First-principles data

* ScPSe3S (P-1, No. 2), F_Se center, site 2i at 0.12 0.54 0.79, in the growth that favours it most: r2SCAN+rVV10 with HSE06 band edges formation energy with the Fermi level at midgap 1.37 eV
* Ag3Cu3Pt (Cmcm), -0.5% biaxial strain in the (100) plane: EAM (force field) energy relative to the unstrained structure 0.242 meV per atom, average in-plane normal stress (+ tensile, − compressive) -0.555 GPa
* potassium oxalate (K2C2O4) (Pbam, No. 55): r²SCAN high-frequency dielectric constant 2.33, phonon contribution to the static permittivity 3.26, index of refraction (n) 1.53, birefringence Δn 0.169, below-gap reflectance 0.043, αe 8.32 Å³ per formula unit
* magnesium silicide (Mg2Si) (Fm-3m, No. 225): vdW-DF-C09 volume 21.5 Å^3/atom; vs expt.: volume 21.34 Å³/atom (diffraction)
* Ti4Al3Si5 (Amm2): r²SCAN ρ_calc 3.89 g/cc, energy above the convex hull of competing phases 41 meV per atom, E_coh per atom 4.92 eV atom⁻¹, DOS at the Fermi level 0.49 per eV per atom
* Ge4Si3 (Cm), Al substituting for Ge (site 6 of 8), 1 in 24: r²SCAN (remark: doubtful) energy of substitution 0.33 eV
* thallium titanium oxide Tl2Ti2O7 (P2_1, No. 4): r²SCAN incompressibility 139 GPa
* Al2Be7C2N4 (0001) surface (R-3c, No. 167): r²SCAN (remark: may be polar) surface energy 1.61 J m-2
* hafnium tantalum niobium carbide HfTaNbC3 (P4mm, No. 99): PET-OMat-S (machine-learned potential) lowest zone-center optical phonon frequency (negative if imaginary) 78.18 cm⁻¹
* 4H-tin disulfide, +1.5% shear strain between [1-100] and [11-20]: PET-OMat-S+D3(BJ) (machine-learned potential) energy relative to the unstrained structure 0.762 meV per atom, tangential stress 0.718 GPa
* ScBaNaSi2O7 (P2_1/m, No. 11), free carriers (electrons): r2SCAN+SOC thermopower S with 1e+18 carriers/cm³ at 900 K -639 μV/K, thermopower S with 1e+19 carriers/cm³ at 900 K -442 μV/K, thermopower S with 1e+20 carriers/cm³ at 900 K -259 μV/K, thermopower S with 1e+21 carriers/cm³ at 900 K -131 μV/K
* rubidium silver strontium chloride Rb2Ag2SrCl6 (C2/m, No. 12): r2SCAN+rVV10 formation energy relative to the convex hull 76 meV per atom, E_coh per atom 3.43 eV atom⁻¹, ρ_calc 3.40 g/cc
* KSrMnBr5 (C2/c): r2SCAN+U+rVV10 energy separation between the spin-up and spin-down valence band maxima 0.30 eV, opposite-spin conduction band edge above the CBM 0.32 eV
* potassium samarium neptunium sulfide K4Sm3NpS8 (R-3m, No. 166): r2SCAN+rVV10 (remark: 4f levels left out) formation energy relative to the convex hull 0.0 meV per atom, ρ_calc 4.28 g/cc, μ_net without 4f moments 4 μB per formula unit, SOC-corrected formation energy -2.095 eV atom⁻¹
* niobium vanadium oxide NbVO5 (P4/nmm, No. 129): HSE06 computed band gap 3.08 eV
* yttrium platinum chromium oxide YPtCrO6 (P-31c, No. 163): r²SCAN (ρλ)_max (worst transport axis) 93.5 ×10⁻¹⁶ Ω m², charge-current spin polarization Pj 100 %